Computed values

According to HSE06, BeCaO2 (space group I-42d) (+0.5% biaxial strain in the (001) plane) has a lattice parameter along the a axis of 5.038 angstrom, a c-axis length of 6.423 angstrom, a density of 3.304 g/cm³, an average distance from each atom to its closest neighbor of 1.832 angstrom, a shortest center-to-vertex distance in the Be coordination polyhedron of 1.671 angstrom and a distance from beryllium to the furthest atom in its first coordination sphere of 1.671 angstrom.

According to r2SCAN, LiZn2AlSe4 (space group I-42m) has a V/N of 22.8 Å^3/atom.

At the HSE06 level, double perovskite Ca2ScSbO6 shows a calculated E_g of 5.78 eV.

According to r2SCAN, Sr2Cu2O5 (space group Pbam) has a density of states at the Fermi level of 0.24 per eV per atom.

At the HSE06 level, Ba on the Zr site in amorphous Zr–O (33.3 at.% Zr and 66.7 at.% O) (remark: this method missed its lab check; a learned potential made the glass; only 3 of 6 sites gave a value) shows a std. dev. over sites, vertical level vs. VBM, -2 → -1 of 0.04 eV.

At the r2SCAN level, LaZn2Si2 (space group P4/mmm) shows a ρ × λ (worst axis) of 17.2 ×10⁻¹⁶ Ω m².

According to r2SCAN, a neutral missing Cu atom (4-fold site) in Sr2AgCu3P4 (space group P-4m2) (30-atom cell) has a mean outward relaxation of the nearest neighbours around the defect of 0.141 angstrom and a maximum atomic displacement in the host lattice of 0.157 angstrom.

At the r2SCAN level, AcMgTlH (space group P4/nmm) shows a real part of the dielectric function at 633 nm of 9.4 and an optical dielectric constant (imaginary part, 633 nm) of 18.

At the HSE06 level, B on the Si site complexed with N on the O site in α-quartz SiO2 (space group P3221) (remark: B_Si–N_O(+3) may not be converged; the host may rearrange around B_Si–N_O(+3)) shows a pair binding energy for E_F at the VBM (positive = bound) of 2.90 eV.

According to r2SCAN+rVV10, Pm-3m Ni3Si(100) on I4mm BaSrTi2O6(110) [perovskite (100)] has a closest atomic contact across the interface of 1.90 angstrom and an interface dipole potential of 0.60 eV.

According to r2SCAN with spin–orbit coupling, Ag2PdCl4 (space group Cmce) (remark: The undoped crystal's own electrons and holes change the coefficient by 10 μV/K or more up to 10¹⁸ per cm³ at 900 K, and the second set's often at heavier doping and lower temperature too. Those values hang on the gap, and on giving electrons and holes the same relaxation time. r2SCAN usually makes a gap too narrow. HSE06 gives these bands a gap of 2.32 eV) has an undoped Seebeck coefficient at 600 K in the density-of-states scattering model of 901 μV/K and an undoped Seebeck coefficient at 900 K in the density-of-states scattering model of 631 μV/K.

At the HSE06 level, Na3Sr2F7 (space group I4/mmm) shows a calculated E_g of 6.01 eV.

According to r2SCAN, Sn-119 Mossbauer data on Pt2Sn (space group I4/mmm) has an isomer shift (IS) at the Sn site relative to CaSnO3 or SnO2 of 1.41 mm/s, a QS(Sn) of 0.76 mm/s, an electric field gradient (EFG) V_zz at tin nuclei of -9.18 ×10²¹ V/m² and an EFG asymmetry parameter η at the Sn site of 0.00.

At the r2SCAN level, TiVPd (space group P4/nmm) shows a Ti 3d contribution to N(E_F) in states per eV per Ti atom of 0.95, a V 3d contribution to N(E_F) in states per eV per V atom of 0.92 and a Pd 4d contribution to N(E_F) in states per eV per Pd atom of 0.19.

According to derived from Eliashberg theory (on r2SCAN's linear response, with PBEsol's spin-orbit correction), tetragonal Ta5Si3 has a pair-breaking current density in the absence of defects of 0.00 MA/cm².

According to r2SCAN, LaPd2Cu (space group Pnma) has a formation enthalpy of -0.65 eV/atom.

At the r2SCAN level, SrMgAl2Sn (space group Imm2) shows an elastic stiffness constant C44 of 27.7 GPa, an elastic stiffness constant C55 of 31.9 GPa and an elastic stiffness constant C66 of 26.6 GPa.

According to r2SCAN with HSE06 band edges, Si on the Al site in AlVO4 (space group C2/m) (remark: further charges may be stable) has an unpaired electron count at charge +1 of 0.00 and an unpaired electron count at charge 0 of 1.

According to r2SCAN+rVV10, Ag2AmBr8 (space group C2/m) has a net spin moment of 0.00 Bohr magnetons per atom.

At the r2SCAN level, La4ScMg3 (space group P4/mmm) shows a La 5d contribution to N(E_F) in states per eV per La atom of 1.36, a La 4f contribution to N(E_F) in states per eV per La atom of 0.12 and a Sc 3d contribution to N(E_F) in states per eV per Sc atom of 1.33.

According to r2SCAN+U, Ni3Fe6TeO15 (space group R3c) has a formation enthalpy of -1.51 eV/atom.

At the HSE06 on a learned potential's paths level, Sr migration by the interstitial mechanism in SrRu2O6 (space group P-31m) (charge: 2, path: the easiest) shows an E_mig of 1.05 eV.

According to r2SCAN, AuGa (space group I4/mcm) has a V/N of 23.3 Å^3/atom. Experiment gives AuGa (Pnma) a volume of 17.14 Å³/atom (diffraction).

At the r2SCAN level, CaRuGe2 (space group P21/m) shows a mean Bader atomic volume of calcium of 14.3 Å3, a mean Bader atomic volume of ruthenium of 20.9 Å3 and a mean Bader atomic volume of germanium of 22.0 Å3.